DFT results

Formula, Space group, Method, Result, expt.
Sr-Au-Zn compound SrAu5Zn2, "Immm, orthorhombic", r2SCAN, E_hull 74 meV atom⁻¹; cohesive energy of the solid 3.11 eV per atom; density of states at the Fermi level 0.33 per eV per atom; γ_bare 6.16 mJ/(mol K²); theoretical density 12.46 g/cm^3; formation energy E_f calculated with spin–orbit coupling (SOC) -0.378 eV per atom, -
V3SnN, Pm-3m, r2SCAN, softest optical mode frequency at q = 0 (negative if unstable) 157.7 cm-1; linear CTE α_avg (300 K) 10.33 ppm/K; Grüneisen constant γ at 300 K 2.278; Cp(300 K) 114.80 J/(mol K); entropy at 298.15 K 143.90 J/(mol K), -
Au5In2Al, Cm, r2SCAN, E_hull 67 meV atom⁻¹; cohesive energy of the solid 3.39 eV per atom; density of states at the Fermi level 0.31 per eV per atom; γ_bare 5.76 mJ/(mol K²); theoretical density 13.14 g/cm^3; formation energy E_f calculated with spin–orbit coupling (SOC) -0.207 eV per atom, -
Nb2O5, P212121, r2SCAN, heat capacity Cv at 50 K 20.3 J/(mol K); heat capacity Cv at 100 K 53.9 J/(mol K); heat capacity Cv at 200 K 102.2 J/(mol K); heat capacity Cv at 298 K 129.5 J/(mol K); heat capacity Cv at 600 K 159.6 J/(mol K); heat capacity Cv at 1000 K 168.7 J/(mol K), "Nb2O5 (high-temperature form, P2/m): heat capacity = 31.57 cal/(mol K) (298 K)"
Rh-Cu-Al compound RhCu4Al5, "P4/m, tetragonal", PBEsol+DMFT, Sommerfeld parameter γ 4.77 mJ/(mol K²), -
Sc-Ni-Ir compound Sc8Ni2Ir, "C2/m, monoclinic", r2SCAN, E_hull 0.0 meV atom⁻¹; cohesive energy of the solid 4.87 eV per atom; density of states at the Fermi level 0.77 per eV per atom; γ_bare 19.9 mJ/(mol K²); theoretical density 5.13 g/cm^3; formation energy E_f calculated with spin–orbit coupling (SOC) -0.441 eV per atom, -
Hf2Co3Si4, Pbcn, r2SCAN, E_hull 0.0 meV atom⁻¹; cohesive energy of the solid 5.76 eV per atom; density of states at the Fermi level 0.50 per eV per atom; γ_bare 10.71 mJ/(mol K²); theoretical density 9.17 g/cm^3; formation energy E_f calculated with spin–orbit coupling (SOC) -0.701 eV per atom, -
Sr3NiIrO6, R-3c, r2SCAN+U, heat capacity Cv at 50 K 46 J/(mol K); heat capacity Cv at 100 K 117 J/(mol K); heat capacity Cv at 200 K 195 J/(mol K); heat capacity Cv at 298 K 230 J/(mol K); heat capacity Cv at 600 K 262 J/(mol K); heat capacity Cv at 1000 K 270 J/(mol K), "heat capacity = 254 J/(mol K) (rhombohedral K4CdCl6-type spin chain, powder, 300 K, PPMS calorimetry)"
AlGaNP, "Pmm2, orthorhombic", r2SCAN, softest optical mode frequency at q = 0 (negative if unstable) 151.7 cm-1; linear CTE α_avg (300 K) 4.942 ppm/K; Grüneisen constant γ at 300 K 0.878; Cp(300 K) 78.04 J/(mol K); entropy at 298.15 K 74.24 J/(mol K), -
sodium zinc phosphide (Na3Zn2P3), "Imma, orthorhombic", "PET-MAD, harmonic, at constant volume, on a structure that the potential relaxed and DFT didn't", "constant-volume heat capacity CV at 298 K (MLIP, harmonic approximation) 184.8 J/(mol K)", -
lanthanum bismuth oxide (LaBiO4), "C2/c, monoclinic", r2SCAN, vibrational entropy at 50 K 12.0 J/(mol K); vibrational entropy at 100 K 39.6 J/(mol K); vibrational entropy at 200 K 94.8 J/(mol K); vibrational entropy at 298 K 139.8 J/(mol K); vibrational entropy at 600 K 233.4 J/(mol K); vibrational entropy at 1000 K 307.2 J/(mol K), -
palladium sulfite (PdSO3), "P21/m, monoclinic", r2SCAN+rVV10, heat capacity Cv at 50 K 17.0 J/(mol K); heat capacity Cv at 100 K 38.5 J/(mol K); heat capacity Cv at 200 K 68.0 J/(mol K); heat capacity Cv at 298 K 85.0 J/(mol K); heat capacity Cv at 600 K 109.5 J/(mol K); heat capacity Cv at 1000 K 118.5 J/(mol K), -